Computed values

Compound; Space group; System; Method; Remark; V/N [Å³/atom]; lab value
Ag2CdSiS4; Pmn21; -; r2SCAN; -; 22; -
Cd₃N₂; R3̄c, #167; -; r2SCAN; -; 16; -
In₇PAs₆; R3m, #160; external pressure of 2 GPa; PBEsol; -; 27; -
LiUTiSe₄; Imma, #74; -; r2SCAN; -; 25; -
AgGa2Ge5; Fmmm; -; HSE06; doubtful: it relaxed to a cell whose proportions differ from the given one's by over 8%; 19; -
Ti4RhPd3; P4/mmm; -; r2SCAN; -; 15; -
La2Pd3ZnSn4; P-4m2; -; r2SCAN; -; 23; -
LiPaSn2S5; Cmc21; -; r2SCAN+rVV10; -; 24; -
L12 HfPt₃; -; biaxially strained by -2.25% in the (001) plane; r2SCAN; -; 16; unstrained HfPt3 (P63/mmc): volume = 15.83 Å³/atom (diffraction)
BaCdPbP₂; R3̄m, #166; -; r2SCAN; -; 28; -
MnCoₓNi₁₋ₓSi (x = 0.5); Pnma, #62; random alloy; r2SCAN; -; 12; -
thortveitite-type Mg₂As₂O₇; -; uniaxial strain ε = +2% along [010]; r2SCAN; -; 12; unstrained Mg2As2O7 (C2/m): volume = 11.77 Å³/atom (diffraction)
Ce6Mg23C; Fm-3m; -; r2SCAN; -; 25; volume = 25.59 Å³/atom (298 K, diffraction)
HfZn₂; P6/mmm, #191; -; LDA; -; 16; HfZn2 (Fd-3m): volume = 16.34 Å³/atom (diffraction)
SiH₄; I4̄3m, #217; biaxially strained by -2.4% in the (111) plane; rVV10; doubtful: two programs disagree under rVV10; 12; -
Cs₂SnBr₂I₂; I4/mmm, #139; -; r2SCAN; -; 47; -
La₆FeRh₂; P2₁/c, #14; -; r2SCAN; -; 30; -
AgIrS₂; P2/c, #13; -; r2SCAN; -; 19; -
RbRaF₆; Pm3̄, #200; -; PBEsol; -; 17; -
Ag₂HgSiS₂Se₂; Fmm2, #42; -; HSE06; -; 24; -
Mg₃TcN₄; Pmn2₁, #31; -; r2SCAN; -; 13; -
ordered Zn₀.₅Hg₀.₅Se₀.₂₅Te₀.₇₅; Cm, #8; -; PBEsol; doubtful: it relaxed to a cell whose proportions differ from the given one's by over 8%; 30; -
ordered Cd₀.₄Mg₀.₆S₀.₂Te₀.₈; R3m, #160; -; optPBE-vdW; -; 33; -
Sr₂MgGe₂O₇ melilite; -; -; r2SCAN; -; 15; -